crystal; space group; case; theory; calculated band gap [eV]; experimental value
C54 TiSi₂; Fddd; +1.2% axial strain in the [001] direction; SCAN+rVV10; 0.00; unstrained TiSi2 (Fddd): band gap = 0 eV (a metal, no gap)
K₄VF₆; R3̄c; -; r2SCAN+U; 2.29; -
Sr₃In₂GeSi; Imm2; -; hybrid DFT (HSE06); 0.00; -
SrPd₉Ga₃; C2/m; -; DFT (r2SCAN); 0.00; -
C₈H₁₀O₅; P2₁; -; hybrid DFT (HSE06); 4.94; -
WAl5; R-3c; -; DFT-PBEsol; 0.00; -
BaScCuSe₃; Cmcm; +3% axial strain in the [100] direction; GLLB-SC; 2.02; -
AgIn₂S₃Cl; R3̄m; -; hybrid DFT (HSE06); 1.94; -
Ga₂SeS; P3m1; +1% axial strain in the [11̄00] direction; DFT (LDA); 1.00; -
GaTe₁₋ₓSeₓ (x = 0.75); P6₃/mmc; random solid solution; hybrid DFT (HSE06); 1.68; -
Pt6Ga2B; Fm-3m; -; DFT (r2SCAN); 0.00; -
SrCaSiO₄; P2₁/c; random solid solution; hybrid DFT (HSE06); 6.39; -
La₃Pd₄Ag₄; Immm; in the unit cell of La₃Pd₄Zn₄; OFR2; 0.00; -
Y₄TiO₄Se₄; C2/m; -; DFT (r2SCAN); 0.64; band gap = 0.32 eV (polycrystal, transport gap)
AuAg₅; P6̄2m; (101̄0) facet, 8.6 Å thick; GAM; 0.00; -
bixbyite In₂O₃; -; (111) plane strained biaxially by -1.5%; hybrid DFT (HSE06); 2.65; unstrained In2O3 (Ia-3): band gap = 2.93 eV (single crystal, photoelectron spectroscopy)
BaIn₂CrF₈; P1̄; -; r2SCAN+U; 2.61; -
Ca2SnO4; Pbam; at 3 GPa; DFT-PBEsol; 2.98; Ca2SnO4 (Pbam) at ambient pressure: band gap = 5.05 eV
meisserite (Na₅UO₂(HSO₄)(SO₄)₃·H₂O); -; -; DFT (r2SCAN); 2.20; -
InSb3Te6; P21/m; -; hybrid DFT (HSE06); 0.34; -
HgSnS; P3m1; -; hybrid DFT (HSE06); 0.00; -
CuCdF₆; R3̄; -; hybrid DFT (HSE06); 0.99; -
Ti3Sn; Pm-3m; -; HISS; 0.00; -
Y₂Ga₃Al₃(BO₃)₈; P1; -; DFT (r2SCAN); 5.87; -
CuScSnTe₃; Cmcm; -; hybrid DFT (HSE06); 0.58; -
Mg₃In₂Ga; -; slab model of the (010) surface, ~14 Å thick ({110} of the parent tetragonal lattice); HISS; 0.00; -
HfAu₄; I4/m; +1% axial strain in the [001] direction; MS1; 0.00; -
LiTl3Pa2Te6; C2/m; -; hybrid DFT (HSE06); 1.54; -
α-quartz GeO₂; -; +0.75% axial strain in the [11̄00] direction; ωB97X; 10.53; unstrained GeO2 (hexagonal, quartz type, P3121): band gap = 6.6 eV
InGaTe₂; P4/mmm; 6 GPa; hybrid DFT (HSE06); 0.00; -
Cd₄SSe₂Te; I4̄2m; (100) facet, 6.1 Å thick; HISS; 3.37; -
Mg₃RuRh₂Sn₃; P6̄2m; (101̄0) facet, 6.5 Å thick; hybrid DFT (HSE06); 0.00; -